First-principles data

formula; symmetry; case; lab value; method; remark; result
CaNiCuGa₂; I4̄m2; -; -; r2SCAN meta-GGA; -; "spectral width of the hyperbolic regime 0.00 eV; interband ε_2 averaged over 800–2500 nm 27"
AsOFCl₂; P2₁/c; -; -; HSE06+D3(BJ); -; theoretical minimum vertical band gap 4.874 eV
Pd₄Ag₂ZnGa; P4/mmm; constrained to the Pd₄Ag₂ZnHg lattice; -; r2SCAN+SOC; -; theoretical E_g 0.00 eV
CaSn5Te6; C2/m; electrons; -; r2SCAN+SOC; The undoped crystal's own electrons and holes change the coefficient by 10 μV/K or more up to 10¹⁸ per cm³ at 600 K and up to 10¹⁹ at 900 K, and the second set's often at heavier doping and lower temperature too. Those values hang on the gap, and on giving electrons and holes the same relaxation time. r2SCAN usually makes a gap too narrow. HSE06 gives these bands a gap of 0.51 eV; "maximum PF/τ at 300 K 21 ×10¹⁰ W/(m K² s); maximum PF/τ at 600 K 53 ×10¹⁰ W/(m K² s); maximum PF/τ at 900 K 88 ×10¹⁰ W/(m K² s)"
C24H14N2; P21; -; -; r2SCAN+rVV10 shifted to the HSE06 gap; -; "n_∞ 1.97; clamped-ion dielectric permittivity ε(∞) 3.87; n(589 nm) 2.12; Δn(λ → ∞) 0.356; birefringence value (Δn) at λ = 589 nm 0.449; Abbe no. 6.3"
Zn₅SSe₃Te; Imm2; -; -; DFT (PBEsol); without LO-TO splitting; maximum zone-center phonon frequency (no LO-TO splitting) 290 cm-1
CrRh4; I4/m; -; -; r2SCAN meta-GGA; -; "⟨V_Bader⟩(Cr) 9.7 Å³; ⟨V_Bader⟩(Rh) 14.6 Å³"
CaAu2Zn9; I41/amd; -; -; r2SCAN meta-GGA; -; DOS at the Fermi level (SOC included) 0.29 per eV per atom
GaAl₂VO₆; R3; 300 K; -; r2SCAN+U; -; "κ_L along a in a single 100 nm grain 7.2 W/m-K; κ_L along b in a single 100 nm grain 7.2 W/m-K; lattice thermal conductivity κ_L of an individual 100 nm crystallite along the c axis 7.6 W/m-K"
PbSn₃Se₄; Cmmm; -; -; r2SCAN+rVV10; -; N(E_F) 0.013 per eV per atom
ErCo₂Zn₂C; P4/mmm; -; -; r2SCAN meta-GGA; -; "shear modulus μ 84 GPa; Young modulus 214 GPa"
grumiplucite (Bi₂HgS₄); -; free holes; -; HSE06+SOC; -; "Seebeck coefficient (1e+18 cm⁻³ doping, 600 K) 608 uV/K; Seebeck coefficient (1e+19 cm⁻³ doping, 600 K) 413 uV/K; Seebeck coefficient (1e+20 cm⁻³ doping, 600 K) 240 uV/K; Seebeck coefficient (1e+21 cm⁻³ doping, 600 K) 136 uV/K"
a-GePSe (atomic ratio Ge:P:Se = 36:11:53); -; -; -; r2SCAN with HSE06's shift; a learned potential made the glass; n at 1550 nm 2.925
RhIr₃Ga₄; P4/mmm; -; -; r2SCAN meta-GGA; -; "absorption cross section per particle volume (C_abs/V) for a small sphere immersed in water, 400 to 700 nm 14 μm²/μm³; absorption cross section per particle volume (C_abs/V) for a small sphere immersed in water, 700 to 1350 nm 6.6 μm²/μm³"
Pu₄LaCo₃; I4/mcm; -; -; AM05; doubtful; net spin moment 2.42 μB per atom
Li₆AsSb; P6̄m2; -; -; RPA@r2SCAN; doubtful: it includes the strain energy of another functional's geometry; formation enthalpy -0.77 eV atom⁻¹
La₂YScS₆; P2₁/c; electron transport; -; r2SCAN+SOC; -; "Seebeck coefficient (1e+18 cm⁻³ doping, 300 K) -556 uV/K; Seebeck coefficient (1e+19 cm⁻³ doping, 300 K) -360 uV/K; Seebeck coefficient (1e+20 cm⁻³ doping, 300 K) -190 uV/K; Seebeck coefficient (1e+21 cm⁻³ doping, 300 K) -99 uV/K"
C12H14MoO3Si; P-1; -; -; r2SCAN+rVV10; -; "principal EFG component V_zz at the Mo site -1.62 ×10²¹ V/m²; EFG asymmetry parameter η at the Mo site 0.63; size of the Mo NMR quadrupolar coupling C_Q 0.861 MHz; Mo NQR frequency ν_NQR (highest line) 0.242 MHz; principal EFG component V_zz at the Si site 2.65 ×10²¹ V/m²; EFG asymmetry parameter η at the Si site 0.11"
LaRhIrSnP; P4/nmm; -; -; r2SCAN meta-GGA; -; "CIELAB lightness L* 72; a* value 3; CIELAB b* 0.00; CIELAB chroma C* 3"
GaN; -; Nᵢ–S_N pair; -; r2SCAN meta-GGA; the host may rearrange around S_N–N_i(+2); binding energy E_b for (S_N-Nᵢ)²⁺ formed from S_N¹⁺ + Nᵢ¹⁺ (positive = bound) -2.23 eV
Zr₃Cu₄Ge₆; I4/mmm; -; -; revTPSS; -; average volume per atom 15.7 Å³ per atom
Sr2AuO2I; R-3m; -; -; MGGAC; -; m_e* 0.61 m_e
Hf₅NbN₆; C2/m; -; -; DFT (PBEsol); -; net spin moment 0.00 μB per atom
FrKSe₅; Cm; -; -; r2SCAN+rVV10; -; "effective mass of conduction electrons along a direction inclined 17° to the reciprocal lattice vector a* 0.19 m_e; electron mass 17° off the c-axis 2.1 m_e; m_e* along b 2.1 m_e"
Y₃Sn₂SbTe₈; C2/m; -; -; r2SCAN+rVV10; -; formation enthalpy -0.95 eV atom⁻¹
BaSr₂RhO₅; Immm; -; -; r2SCAN meta-GGA; -; formation enthalpy -2.38 eV atom⁻¹
TaPt₈Cu₃; C2/m; -; -; r2SCAN meta-GGA; -; "shear modulus μ 80 GPa; Young modulus 217 GPa"
LuScTl₂Se₄; P2/m; -; -; PET-OMat-S (machine-learned potential); -; average volume per atom 27.5 Å³ per atom
RbKCaSnO₄; P2/m; biaxial ε_∥ = +1.5%, (001) plane; -; r2SCAN meta-GGA; -; average volume per atom 15.7 Å³ per atom
LaYMgZn; P4mm; -; -; r2SCAN meta-GGA; -; "absorption cross section per particle volume (C_abs/V) for a small sphere immersed in water, 400 to 700 nm 19 μm²/μm³; absorption cross section per particle volume (C_abs/V) for a small sphere immersed in water, 700 to 1350 nm 5.2 μm²/μm³"
FeSi-type RuSi; P213; (111) surface, ending in Si over 3 Ru, from the bulk band edges; -; HSE06 hybrid DFT; -; surface ionization energy 5.18 eV
chalcopyrite MgSiP₂; I4̄2d; -; band gap = 2.34 eV (chalcopyrite, UV-vis-NIR transmittance); r2SCAN+D3(BJ)-ATM; -; "theoretical widest band gap in the vicinity of the Fermi level 1.617 eV; theoretical energy of the lowest unoccupied state relative to the highest occupied state 1.617 eV"